Computed values

- monoclinic SiB<sub>4</sub>O<sub>8</sub> [C2], temperature: 300: HSE06 hybrid DFT lattice thermal conductivity along the most conductive direction at 300 K from the Boltzmann transport equation with HSE06 81.39 W/m·K, mean lattice contribution to the thermal conductivity at 300 K with all elements monoisotopic (Boltzmann equation, HSE06) 63.10 W/m·K, proportion of heat-carrying phonon scattering due to 4-phonon interactions at 300 K (Peierls-Boltzmann equation, HSE06 hybrid functional) 5.2 %, phonon MFP at 50% of cumulative κ<sub>L</sub> at 300 K from the HSE06 Boltzmann transport equation 208.7 nm, κ<sub>lat</sub> (a axis, 300 K, HSE06 BTE) 79.98 W/m·K, b-axis lattice thermal conductivity at 300 K (HSE06, phonon BTE) 56.03 W/m·K
- In3AlP4 [I-42m], temperature: 300, grain: 20: HSE06 hybrid DFT lattice thermal conductivity along the most conductive direction at 300 K from the Boltzmann transport equation with HSE06 39.42 W/m·K, mean lattice contribution to the thermal conductivity at 300 K with all elements monoisotopic (Boltzmann equation, HSE06) 38.75 W/m·K, proportion of heat-carrying phonon scattering due to 4-phonon interactions at 300 K (Peierls-Boltzmann equation, HSE06 hybrid functional) 15.1 %, phonon MFP at 50% of cumulative κ<sub>L</sub> at 300 K from the HSE06 Boltzmann transport equation 666.7 nm, κ<sub>lat</sub> (a axis, 300 K, HSE06 BTE) 39.42 W/m·K, b-axis lattice thermal conductivity at 300 K (HSE06, phonon BTE) 39.42 W/m·K
- rock-salt magnesium monoxide, temperature: 300, grain: 20: HSE06 hybrid DFT lattice thermal conductivity along the most conductive direction at 300 K from the Boltzmann transport equation with HSE06 54.43 W/m·K, mean lattice contribution to the thermal conductivity at 300 K with all elements monoisotopic (Boltzmann equation, HSE06) 61.20 W/m·K, proportion of heat-carrying phonon scattering due to 4-phonon interactions at 300 K (Peierls-Boltzmann equation, HSE06 hybrid functional) 10.0 %, phonon MFP at 50% of cumulative κ<sub>L</sub> at 300 K from the HSE06 Boltzmann transport equation 42.0 nm, κ<sub>lat</sub> (a axis, 300 K, HSE06 BTE) 54.43 W/m·K, b-axis lattice thermal conductivity at 300 K (HSE06, phonon BTE) 54.43 W/m·K; vs measured: thermal conductivity = 52 W/(m K) (300 K, handbook value)